Simulation summary

MgZn5S4Se2 (space group P3m1) (-2% biaxial strain in the (0001) plane) was studied in r2SCAN (remark: without LO-TO splitting), where its top zone-centre optical mode equals 403 cm-1. Within r2SCAN, Ag2Cl6InNa (space group R3) (under biaxial strain of -1.5% in the (0001) plane) (remark: without LO-TO splitting) is found to have a top zone-centre optical mode of 275 cm-1. Within PET-OMAD-S (machine-learned potential), MgTiIrGa (space group F-43m) (remark: without LO-TO splitting) is found to have a top zone-centre optical mode of 332 cm-1. Within r2SCAN, Mg2PtSr (space group Cmcm) (remark: without LO-TO splitting) is found to have a top zone-centre optical mode of 273 cm-1. Ba3Hf2O7 (space group I4/mmm) was studied in r2SCAN (remark: without LO-TO splitting), where its top zone-centre optical mode equals 673 cm-1. rhombohedral AlBiO3 was studied in r2SCAN (remark: without LO-TO splitting), where its top zone-centre optical mode equals 743 cm-1. Within PBEsol, Al2PtSc6 (space group P-62m) (remark: without LO-TO splitting) is found to have a top zone-centre optical mode of 263 cm-1. CdI2-type HfSe2 was studied in r2SCAN+D3(BJ) (remark: without LO-TO splitting), where its top zone-centre optical mode equals 223 cm-1. Within PBEsol, F6InKNaRb (space group F-43m) (remark: without LO-TO splitting) is found to have a top zone-centre optical mode of 512 cm-1. Sr2Hf7O16 (space group R-3) was studied in r2SCAN (remark: without LO-TO splitting), where its top zone-centre optical mode equals 788 cm-1. Within PBEsol, C4CrHf2Ti (space group C2/m) (remark: without LO-TO splitting) is found to have a top zone-centre optical mode of 704 cm-1. Within r2SCAN, O4PtRu (space group Cmmm) (remark: without LO-TO splitting) is found to have a top zone-centre optical mode of 734 cm-1. CO2 (space group R-3c) was studied in PET-OMAD-S+D3(BJ) (machine-learned potential) (remark: without LO-TO splitting), where its top zone-centre optical mode equals 2380 cm-1. In the lab, CO2 (alpha-CO2 (cubic), Pa-3) shows a highest zone-centre phonon of 2344 cm⁻¹ (film, 65 K, infrared transmission spectroscopy). Ni4S3Te (space group Pm) (uniaxial strain ∥ [100]: +0.75%) was studied in r2SCAN+rVV10 (remark: without LO-TO splitting), where its top zone-centre optical mode equals 362 cm-1. BMoTa (space group Cmcm) was studied in PET-OMat-S (machine-learned potential) (remark: without LO-TO splitting), where its top zone-centre optical mode equals 593 cm-1. Pb5S4Se (space group R3m) was studied in PBEsol (remark: without LO-TO splitting), where its top zone-centre optical mode equals 244 cm-1. BGa3P4 (space group R3m) was studied in MACE-MPA-0 (machine-learned potential) (remark: without LO-TO splitting), where its top zone-centre optical mode equals 560 cm-1. AgBSe2 (space group I-42d) was studied in PBEsol (remark: without LO-TO splitting), where its top zone-centre optical mode equals 579 cm-1. NiVO3 (space group P-1) was studied in r2SCAN+U (remark: without LO-TO splitting), where its top zone-centre optical mode equals 712 cm-1. Within r2SCAN+U, F6K2U (space group P-62m) (remark: without LO-TO splitting) is found to have a top zone-centre optical mode of 455 cm-1. MoO6V3 (space group R3) was studied in PBEsol+U (remark: without LO-TO splitting), where its top zone-centre optical mode equals 651 cm-1. Within r2SCAN, scheelite-type SrMoO4 (space group I41/a) (remark: without LO-TO splitting) is found to have a top zone-centre optical mode of 902 cm-1. Measurements on it find a highest zone-centre phonon of 888 cm⁻¹ (spontaneous Raman). Within SevenNet-l3i5 (machine-learned potential), BCZr2 (space group P4mm) (remark: without LO-TO splitting) is found to have a top zone-centre optical mode of 580 cm-1. Within r2SCAN, AgNa3S2 (space group Ibam) (remark: without LO-TO splitting) is found to have a top zone-centre optical mode of 313 cm-1.